Computed values

We ran r2SCAN on Sn2GeSi (space group I-42d, No. 122) and found that its shear modulus μ is 39.3 GPa, its modulus of elasticity is 96.6 GPa, its Poisson's ratio (μ) is 0.23, its crystallographic density Dx is 5.02 g cm⁻³, its bulk modulus (K) is 59.1 GPa and its Ranganathan–Ostoja-Starzewski anisotropy index is 0.37. When La2TiPd9 (space group P4/mmm, No. 123) is calculated with r2SCAN, the shear modulus μ is 54.6 GPa, the modulus of elasticity is 145 GPa, the Poisson's ratio (μ) is 0.32, the crystallographic density Dx is 10.3 g cm⁻³, the bulk modulus (K) is 136 GPa and the Ranganathan–Ostoja-Starzewski anisotropy index is 0.05. When MgZr3As4 (space group Cmmm, No. 65) is calculated with r2SCAN, the shear modulus μ is 61.6 GPa, the modulus of elasticity is 155 GPa, the Poisson's ratio (μ) is 0.26, the crystallographic density Dx is 6.07 g cm⁻³, the bulk modulus (K) is 107 GPa and the Ranganathan–Ostoja-Starzewski anisotropy index is 0.85. We ran r2SCAN on CaScO2 (space group Fd-3m) and found that its shear modulus μ is 104 GPa and its modulus of elasticity is 255 GPa. When ZrTi2InC (space group P4/mmm) is calculated with r2SCAN, the shear modulus μ is 86.3 GPa, the modulus of elasticity is 216 GPa, the Poisson's ratio (μ) is 0.25, the crystallographic density Dx is 6.29 g cm⁻³, the bulk modulus (K) is 146 GPa and the Ranganathan–Ostoja-Starzewski anisotropy index is 0.42. We ran r2SCAN on Nb2Se2S (space group P21/m, No. 11) and found that its shear modulus μ is 48.7 GPa, its modulus of elasticity is 121 GPa, its Poisson's ratio (μ) is 0.24, its crystallographic density Dx is 6.28 g cm⁻³, its bulk modulus (K) is 75.9 GPa and its Ranganathan–Ostoja-Starzewski anisotropy index is 0.44. We ran r2SCAN on cubic SrHfO3 (space group Pm-3m) and found that its shear modulus μ is 107 GPa, its modulus of elasticity is 266 GPa, its Poisson's ratio (μ) is 0.25, its crystallographic density Dx is 7.47 g cm⁻³, its bulk modulus (K) is 175 GPa and its Ranganathan–Ostoja-Starzewski anisotropy index is 0.32. Measurements on SrHfO3 (Pnma) find a Young's modulus of 219.8 GPa (polycrystal). Measurements on SrHfO3 (orthorhombic perovskite, Pnma) find a shear modulus of 87.9 GPa (ceramic, 298 K, 91% dense, ultrasonic pulse-echo). Measurements on SrHfO3 (perovskite) find a density of 7.74 g/cm³ (from unit-cell volume). We ran r2SCAN on La2Al3Ge4 (space group Cmce, No. 64) and found that its shear modulus μ is 40.5 GPa, its modulus of elasticity is 103 GPa, its Poisson's ratio (μ) is 0.27, its crystallographic density Dx is 5.75 g cm⁻³ and its bulk modulus (K) is 72.5 GPa. We ran r2SCAN on Pd3Ge (space group Immm) and found that its shear modulus μ is 34.2 GPa, its modulus of elasticity is 95.9 GPa, its Poisson's ratio (μ) is 0.40, its crystallographic density Dx is 10.9 g cm⁻³, its bulk modulus (K) is 160 GPa and its Ranganathan–Ostoja-Starzewski anisotropy index is 7.8. When BaCu2Al3 (space group P6/mmm, No. 191) is calculated with r²SCAN+rVV10, the shear modulus μ is 49 GPa and the modulus of elasticity is 120 GPa. When C16H19OP (space group Pc, No. 7) is calculated with r²SCAN+rVV10, the shear modulus μ is 6.9 GPa, the modulus of elasticity is 17.5 GPa, the Poisson's ratio (μ) is 0.27, the crystallographic density Dx is 1.28 g cm⁻³, the bulk modulus (K) is 12.5 GPa and the Ranganathan–Ostoja-Starzewski anisotropy index is 0.42. We ran r²SCAN+U+rVV10 on TiBr2 (space group P-3m1) and found that its shear modulus μ is 11.0 GPa, its modulus of elasticity is 28.0 GPa, its Poisson's ratio (μ) is 0.27, its crystallographic density Dx is 4.23 g cm⁻³, its bulk modulus (K) is 18.8 GPa and its Ranganathan–Ostoja-Starzewski anisotropy index is 1.7. When it is measured, the density is 4.66 g/cm³ (CdI2 type, X-ray diffraction). We ran r²SCAN+rVV10 on AgBi2O2(PO4) (space group Pna21, No. 33) and found that its shear modulus μ is 27 GPa and its modulus of elasticity is 73 GPa. We ran r²SCAN+U on La2Co2O5 (space group Pnma, No. 62) and found that its shear modulus μ is 38.4 GPa, its modulus of elasticity is 104 GPa, its Poisson's ratio (μ) is 0.35, its crystallographic density Dx is 6.34 g cm⁻³, its bulk modulus (K) is 114 GPa and its Ranganathan–Ostoja-Starzewski anisotropy index is 0.52. We ran r²SCAN+U on Ta3Mo(PO4)6 (space group R3, No. 146) and found that its shear modulus μ is 42.6 GPa, its modulus of elasticity is 104 GPa, its Poisson's ratio (μ) is 0.22, its crystallographic density Dx is 4.13 g cm⁻³, its bulk modulus (K) is 61.4 GPa and its Ranganathan–Ostoja-Starzewski anisotropy index is 1.4. When Ti2TaB4 (space group Immm, No. 71) is calculated with r2SCAN, the shear modulus μ is 232 GPa, the modulus of elasticity is 535 GPa, the Poisson's ratio (μ) is 0.15, the crystallographic density Dx is 7.69 g cm⁻³, the bulk modulus (K) is 257 GPa and the Ranganathan–Ostoja-Starzewski anisotropy index is 0.11. When Y6WBi2 (space group P-62m) is calculated with r²SCAN+rVV10, the shear modulus μ is 38.0 GPa, the modulus of elasticity is 94.4 GPa, the Poisson's ratio (μ) is 0.24, the crystallographic density Dx is 7.30 g cm⁻³ and the bulk modulus (K) is 60.7 GPa. When Hf3PdCu2Al3 (space group P-62m, No. 189) is calculated with r2SCAN, the shear modulus μ is 81.3 GPa, the modulus of elasticity is 206 GPa, the Poisson's ratio (μ) is 0.27, the crystallographic density Dx is 9.52 g cm⁻³, the bulk modulus (K) is 147 GPa and the Ranganathan–Ostoja-Starzewski anisotropy index is 0.36. When VMoSe2S2 (space group P-6m2, No. 187) is calculated with r²SCAN+rVV10, the shear modulus μ is 31.5 GPa, the modulus of elasticity is 77.6 GPa, the Poisson's ratio (μ) is 0.23, the crystallographic density Dx is 5.33 g cm⁻³, the bulk modulus (K) is 37.4 GPa and the Ranganathan–Ostoja-Starzewski anisotropy index is 4.6. When MgAgGa (space group P-62m, No. 189) is calculated with r2SCAN, the shear modulus μ is 33.5 GPa, the modulus of elasticity is 87.1 GPa, the Poisson's ratio (μ) is 0.30, the crystallographic density Dx is 6.32 g cm⁻³, the bulk modulus (K) is 71.9 GPa and the Ranganathan–Ostoja-Starzewski anisotropy index is 0.45. When Sr3AsN (space group Pm-3m) is calculated with r²SCAN+rVV10, the shear modulus μ is 43.8 GPa, the modulus of elasticity is 103 GPa, the Poisson's ratio (μ) is 0.18, the crystallographic density Dx is 4.49 g cm⁻³, the bulk modulus (K) is 54.0 GPa and the Ranganathan–Ostoja-Starzewski anisotropy index is 0.15. When C5H4Br2CuN (space group P21/c, No. 14) is calculated with r²SCAN+rVV10, the shear modulus μ is 5.7 GPa, the modulus of elasticity is 15.2 GPa, the Poisson's ratio (μ) is 0.34, the crystallographic density Dx is 2.93 g cm⁻³, the bulk modulus (K) is 15.7 GPa and the Ranganathan–Ostoja-Starzewski anisotropy index is 1.4. We ran r²SCAN+U+rVV10 on NiCo2O6 (space group C2/m, No. 12) and found that its shear modulus μ is 47.6 GPa, its modulus of elasticity is 120 GPa, its Poisson's ratio (μ) is 0.26, its crystallographic density Dx is 5.11 g cm⁻³, its bulk modulus (K) is 48.0 GPa and its Ranganathan–Ostoja-Starzewski anisotropy index is 13. We ran r2SCAN on Na4Sn4(C2O4)3F6 (space group P-1, No. 2) and found that its shear modulus μ is 12.5 GPa, its modulus of elasticity is 31.6 GPa, its Poisson's ratio (μ) is 0.26, its crystallographic density Dx is 3.55 g cm⁻³, its bulk modulus (K) is 17.3 GPa and its Ranganathan–Ostoja-Starzewski anisotropy index is 3.9. We ran r2SCAN on Fe5Ni6Pd (space group Cmmm, No. 65) and found that its shear modulus μ is 77.6 GPa, its modulus of elasticity is 205 GPa, its Poisson's ratio (μ) is 0.32, its crystallographic density Dx is 8.87 g cm⁻³, its bulk modulus (K) is 187 GPa and its Ranganathan–Ostoja-Starzewski anisotropy index is 1.2. When Ti2PdAuAl2 (space group P-6m2) is calculated with r2SCAN, the shear modulus μ is 63.7 GPa, the modulus of elasticity is 167 GPa, the Poisson's ratio (μ) is 0.31, the crystallographic density Dx is 7.87 g cm⁻³, the bulk modulus (K) is 142 GPa and the Ranganathan–Ostoja-Starzewski anisotropy index is 0.41. When SrCaZnSbAs (space group Cmc21, No. 36) is calculated with r²SCAN+rVV10, the shear modulus μ is 33.5 GPa, the modulus of elasticity is 81.6 GPa, the Poisson's ratio (μ) is 0.22, the crystallographic density Dx is 4.83 g cm⁻³, the bulk modulus (K) is 47.4 GPa and the Ranganathan–Ostoja-Starzewski anisotropy index is 0.20. We ran r²SCAN+rVV10 on Y2ScSb2 (space group P4/mbm, No. 127) and found that its shear modulus μ is 47.4 GPa, its modulus of elasticity is 117 GPa, its Poisson's ratio (μ) is 0.23, its crystallographic density Dx is 5.85 g cm⁻³, its bulk modulus (K) is 71.5 GPa and its Ranganathan–Ostoja-Starzewski anisotropy index is 0.09. When CaB5O7F3 (space group Cmc21, No. 36) is calculated with r2SCAN, the shear modulus μ is 40.8 GPa, the modulus of elasticity is 95.7 GPa, the Poisson's ratio (μ) is 0.17, the crystallographic density Dx is 2.65 g cm⁻³, the bulk modulus (K) is 46.0 GPa and the Ranganathan–Ostoja-Starzewski anisotropy index is 2.8. We ran r2SCAN on Tb2FeGa8 (space group P4/mmm) and found that its shear modulus μ is 53.0 GPa, its modulus of elasticity is 130 GPa, its Poisson's ratio (μ) is 0.23, its crystallographic density Dx is 7.80 g cm⁻³, its bulk modulus (K) is 79.3 GPa and its Ranganathan–Ostoja-Starzewski anisotropy index is 0.05. We ran r2SCAN on tantalum diarsenide (space group C2/m, No. 12) and found that its shear modulus μ is 106 GPa and its modulus of elasticity is 255 GPa. When Zr3C2O2 (space group R-3m) is calculated with r2SCAN, the shear modulus μ is 127 GPa and the modulus of elasticity is 320 GPa.